Calculated properties

AsTe in Fm-3m; r2SCAN+rVV10, harmonic, at constant volume; molar heat capacity at constant volume at 298 K (harmonic, r²SCAN): 49.0 J/(mol K)
AlB2-type titanium diboride (TiB2) in P6/mmm; PBEsol; minimum optical phonon frequency ω_min at the Γ point (imaginary modes negative): 525.8 cm⁻¹; mean linear expansion coefficient α at room temperature: 4.655 10⁻⁶/K; linear thermal expansion coefficient perpendicular to the c axis at room temperature: 3.509 10⁻⁶/K; linear thermal expansion coefficient parallel to the c axis at room temperature: 6.945 10⁻⁶/K; Grüneisen parameter at room temperature: 1.281; Cp at room temperature: 43.71 J/(mol K); vs observed: linear thermal expansion coefficient = 7.5 10⁻⁶/K (approximate mean value), linear thermal expansion coefficient = 6.63 10⁻⁶/K (polycrystal, in the basal plane, 298 to 1023 K, high-temperature X-ray diffraction), linear thermal expansion coefficient = 8.6 10⁻⁶/K (hexagonal, along c, 298 to 1273 K), heat capacity = 45.6 J/(mol K) (298.15 K)
hexagonal lithium iodide (LiI) in P6_3mc; PET-OMAD-S (machine-learned potential); minimum optical phonon frequency ω_min at the Γ point (imaginary modes negative): 26.39 cm⁻¹; mean linear expansion coefficient α at room temperature: 39.54 10⁻⁶/K; linear thermal expansion coefficient perpendicular to the c axis at room temperature: 41.12 10⁻⁶/K; linear thermal expansion coefficient parallel to the c axis at room temperature: 36.38 10⁻⁶/K; Grüneisen parameter at room temperature: 1.424; Cp at room temperature: 48.80 J/(mol K); vs observed: LiI (Fm-3m): linear thermal expansion coefficient = 59 10⁻⁶/K, linear thermal expansion coefficient = 59.3 10⁻⁶/K (298 K), heat capacity = 51.04 J/(mol K) (298 K); LiI (NaCl type, Fm-3m): linear thermal expansion coefficient = 58 10⁻⁶/K; LiI (rock salt, Fm-3m): Grüneisen parameter = 2.26 (single crystal, 295 K, thermodynamic)
B2 HgLi; PBE; mean linear expansion coefficient α at room temperature: 41.94 10⁻⁶/K; Grüneisen parameter at room temperature: 1.899; Cp at room temperature: 50.46 J/(mol K); 298.15 K entropy: 84.02 J/(mol K)
Ga2PSb in P-4m2; PET-OMAD-S (machine-learned potential); minimum optical phonon frequency ω_min at the Γ point (imaginary modes negative): 73.31 cm⁻¹; mean linear expansion coefficient α at room temperature: 8.244 10⁻⁶/K; linear thermal expansion coefficient perpendicular to the c axis at room temperature: 4.418 10⁻⁶/K; linear thermal expansion coefficient parallel to the c axis at room temperature: 15.90 10⁻⁶/K; Grüneisen parameter at room temperature: 0.955; Cp at room temperature: 92.76 J/(mol K)
orthorhombic RhYB4 in Cmmm; r2SCAN, quasi-harmonic to first order, at constant pressure, with the electrons' part, if any; heat capacity at constant pressure at room temperature (r2SCAN): 103.8 J/(mol K)
tetragonal TiSiRu2 in P4/mmm; PET-OMAD-S (machine-learned potential); mean linear expansion coefficient α at room temperature: 7.355 10⁻⁶/K; Grüneisen parameter at room temperature: 1.901; Cp at room temperature: 89.76 J/(mol K); 298.15 K entropy: 95.48 J/(mol K)
C in Fd-3m, at 6 GPa; PBE; mean linear expansion coefficient α at room temperature: 1.010 10⁻⁶/K; Grüneisen parameter at room temperature: 0.750; Cp at room temperature: 6.233 J/(mol K); 298.15 K entropy: 2.359 J/(mol K); vs observed: C (Fd-3m) at ambient pressure: linear thermal expansion coefficient = 1 10⁻⁶/K (293 K, selected literature value); C (diamond, Fd-3m) at ambient pressure: Grüneisen parameter = 1.1 (298 K, from expansion), heat capacity = 1.46 cal/(mol K) (298.16 K), standard entropy = 2.377 J/(mol K) (298 K)